Computed values

Task: estimate the r2SCAN+rVV10 result for Fm-3m BaO(100) on Fd-3m La2Sn2O7(100).
Answer: shortest distance across 2.00 Å

Q: What does hybrid DFT (HSE06) give for Li3PaSn2Te6 [C2/m]?
A: The calculated band gap is 1.09 eV.

Task: estimate the r2SCAN+rVV10 and HSE06 result for As2F12Pd [P-1].
Answer: highest polar longitudinal frequency 786 cm-1

Task: estimate the r2SCANh result for CsRb3Hf4Ge3O16 [P1].
Answer: net moment 0.00 μB per atom

Q: What does DFT (r2SCAN) give for Au2CaSn2 [C2/m]?
A: The shear modulus is 19.2 GPa, the Young's modulus is 52.9 GPa, the Poisson ratio is 0.38, the density is 9.12 g/cm³, the hydrostatic bulk modulus is 69.8 GPa and the universal anisotropy index is 1.4.

Q: What does DFT (r2SCAN) give for Sr3Y2UN6 [C2/m]?
A: The electrons per atom (filled shells, N 2p) is 4.2 and the band centre from the valence band top (filled shells, N 2p) is -1.22 eV.

Task: estimate the r2SCAN+rVV10 result for a-La26Hf9.8Zr1.9O62.3 (remark: a learned potential made the glass).
Answer: harmonic heat capacity (500 K) 0.354 J/(g K) and harmonic heat capacity (600 K) 0.362 J/(g K)

Task: estimate the r2SCAN+rVV10 result for Tl2SrNpBr8 [P2/m].
Answer: volume 37.9 Å³ per atom

Q: What does r2SCAN shifted to the HSE06 gap give for KPdPaS3 [Cmcm]?
A: The refractive index at long wavelengths is 2.73, the electronic permittivity is 7.44, the refractive index at 589 nm is 3.47, the birefringence at long wavelengths is 0.663, the birefringence at 589 nm is 1.994 and the onset of direct absorption at 1 per μm is 1.90 eV.

In the lab, FeGe2 (I4/mcm) shows a band gap of 0 eV (metallic, no gap).
Task: estimate the PBEsol+SOC result for FeGe2 [P42/mnm].
Answer: calculated band gap 0.00 eV

Q: What does DFT (r2SCAN) give for Mg2ZnO3 [C2/m]?
A: The lattice constant a is 5.180 Å, the lattice constant b is 8.968 Å, the lattice constant c is 5.172 Å, the density is 4.752 g/cm³, the mean distance to the nearest neighbour is 2.100 Å and the β of the conventional cell is 109.5 °.

Q: What does r2SCAN with HSE06 band edges give for the Se_i defect in Cu2Se3Si [Cc] (at the allowed chemical potentials that minimize its formation energy) (remark: further charges may be stable)?
A: The formation energy with Fermi level at valence band top (charge 0) is 2.66 eV and the formation energy with Fermi level at valence band top (charge -2) is 5.06 eV.

Task: estimate the r2SCAN + spin-orbit coupling result for Pt3Si [C2/m] (remark: The undoped crystal's own electrons and holes change the coefficient by 10 μV/K or more up to 10²¹ per cm³ at 300 K, up to 10²¹ at 600 K and up to 10²¹ at 900 K, and the second set's often at heavier doping and lower temperature too. Those values hang on the overlap, and on giving electrons and holes the same relaxation time).
Answer: undoped Seebeck coefficient with scattering by density of states (300 K) -9 μV/K, undoped Seebeck coefficient with scattering by density of states (600 K) -10 μV/K and undoped Seebeck coefficient with scattering by density of states (900 K) -11 μV/K

Task: estimate the r2SCAN+rVV10 result for C4H7ClN2Na2O4S [Imma].
Answer: field gradient Vzz (Cl) 2.03 ×10²¹ V/m², field gradient's asymmetry (Cl) 0.10, quadrupole coupling size (Cl) 4.02 MHz and highest NQR line (Cl) 2.01 MHz

Measurements on MgTiO3 (R-3) find a static permittivity of 16 (ceramic, at 1 MHz).
Q: What does PBE+D3 give for geikielite (MgTiO3) [R-3]?
A: The static permittivity is 19.0.

Task: estimate the DFT (r2SCAN) result for Rh2CrGe [Fm-3m].
Answer: energy of formation -0.39 eV per atom